Computed values

Rb6Ba4Cu12Se13 (Im-3) by r2SCAN+rVV10 -> electrons per atom (filled shells, Se 4p) 5.2, band centre from the valence band top (filled shells, Se 4p) -3.13 eV
YbPb2P2 (#166) by r2SCAN+rVV10 -> absorption of a small sphere in water (400 to 700 nm) 6.4 μm²/μm³, absorption of a small sphere in water (700 to 1350 nm) 4.3 μm²/μm³
La2FeCoSi2 (#115) by r²SCAN -> mean Bader charge (La) 1.19 e, mean Bader charge (Fe) -0.37 e, mean Bader charge (Co) -0.53 e, mean Bader charge (Si) -0.74 e
TlSbCl6 (#15) by r2SCAN+rVV10 -> nearest neighbours (Sb–Cl) 2.39 Å, nearest neighbours (Tl–Cl) 3.42 Å
Cs3Ta(O2)4 (I-42m) by r²SCAN (remark: without LO-TO splitting) -> highest zone-center phonon frequency 898 cm⁻¹ [expt.: highest zone-centre phonon 830 cm⁻¹ (powder, room-temperature Raman)]
HfVO4 (P2/c) by r2SCAN+U -> formation energy -3.2 eV per atom
FrNb(AsO4)2 (#12) by r²SCAN -> energy above hull 0.0 meV/atom, density 4.45 g/cm³, formation energy with spin-orbit coupling -1.930 eV/atom
K2S2 (#189) by r2SCAN+rVV10 -> mean Bader basin volume (K) 22.4 Å³, mean Bader basin volume (S) 35.8 Å³